Simulation summary

Formula	Symmetry	Case	Functional	Remark	Result	lab value
CsLiMnTe2	I-4m2, no. 119	-	r²SCAN	-	Neel temperature 116 K; mean field temperature 277 K; Curie Weiss temperature -266 K; magnon bandwidth 31 meV; fastest magnon speed 14 km/s	-
KRhNpS3	Cmcm, no. 63	-	r2SCAN shifted to the HSE06 gap	-	calculated onset above band gap 0.22 eV; onset of direct absorption at 10 per μm 1.18 eV; direct absorption at 589 nm 53 per μm; efficiency of an ideal solar cell 0.5 μm thick by direct absorption 25.1 %	-
Zn2HgBiI3	Pm, no. 6	-	TASK	doubtful: the gap is so narrow that the bands may be inverted	hole mass (harmonic mean over directions) 0.081 m_e	-
h-boron nitride	P6_3/mmc, no. 194	substitutional Al impurity at the B site paired with a N-on-B antisite	PBE0	-	binding energy (positive if they attract) (Al_B(0) + N_B(+1) → Al_B–N_B(+1)) 0.53 eV; binding energy (positive if they attract) (Al_B(0) + N_B(0) → Al_B–N_B(0)) 0.25 eV	-
MgCd3S4	P-43m, no. 215	substitutional Er impurity at the Cd site, in the growth environment that most promotes this defect	r2SCAN+rVV10 with HSE06 band edges	-	formation energy with Fermi level in mid gap 0.41 eV	-
Li4Ce3YSe8	R-3m, no. 166	-	r²SCAN	-	field gradient Vzz (Y) 0.67 ×10²¹ V/m²; field gradient's asymmetry (Y) 0.00	-
Fe5O(PO4)3	P2_1/m, no. 11	-	r2SCAN+U	-	magnetic moment 0.00 μB per atom	-
rutile (titanium(IV) oxide)	-	-	PET-OMAD-S (machine-learned potential)	-	volume 10.3 Å³ per atom	volume = 10.41 Å³/atom (diffraction)